{"formula": "Sr2TcO4 (I4/mmm, 14 atoms per cell, X-ray powder diffraction)", "source": "measured", "conventional cell volume [Å³]": 193.7}
{"formula": "Y3Fe5O12 (garnet, Ia-3d, 160 atoms per cell, 298 K)", "source": "measured", "conventional cell volume [Å³]": 1888}
{"formula": "Zr6Ni16Ge7 (Mg6Cu16Si7 type, Fm-3m, Z = 4)", "source": "measured", "conventional cell volume [Å³]": 1597}
{"formula": "Mg4Zn7 (C2/m, 110 atoms per cell, diffraction)", "source": "measured", "conventional cell volume [Å³]": 1896}
{"formula": "KBr (cubic, Fm-3m, 8 atoms per cell)", "source": "measured", "conventional cell volume [Å³]": 283.6}
{"formula": "PrCrGe3 (P63/mmc, 10 atoms per cell, single crystal, 295 K, single-crystal X-ray diffraction)", "source": "measured", "conventional cell volume [Å³]": 186.3}
{"formula": "SrLi3MnN3 (R-3, hexagonal axes, Z = 6, diffraction)", "source": "measured", "conventional cell volume [Å³]": 567.4}
{"formula": "Ni3S4 (cubic, Fd-3m, Z = 8)", "source": "measured", "conventional cell volume [Å³]": 846.6}
{"formula": "Yb2S3 (R-3c, hexagonal axes, Z = 6, 293 K, Guinier X-ray powder diffraction)", "source": "measured", "conventional cell volume [Å³]": 718.1}
{"formula": "HgH4C2S2O8F6 (P-1, 46 atoms per cell, 295 K, diffraction)", "source": "measured", "conventional cell volume [Å³]": 598.9}
{"formula": "LiH4SNO5 (Pbca, 96 atoms per cell, diffraction)", "source": "measured", "conventional cell volume [Å³]": 902}
{"formula": "CuBr (γ, zinc blende, F-43m, 8 atoms per cell, 298 K)", "source": "measured", "conventional cell volume [Å³]": 184.8}
{"formula": "C9H7FO4 (P-1, 42 atoms per cell, 296 K, diffraction)", "source": "measured", "conventional cell volume [Å³]": 443.3}
{"formula": "BN (hexagonal, P63/mmc, 4 atoms per cell)", "source": "measured", "conventional cell volume [Å³]": 35.99}
{"formula": "SO2F2 (P41212, Z = 4)", "source": "measured", "conventional cell volume [Å³]": 313.1}
{"formula": "Li10Pb3 (P-43m, 52 atoms per cell, diffraction)", "source": "measured", "conventional cell volume [Å³]": 1025}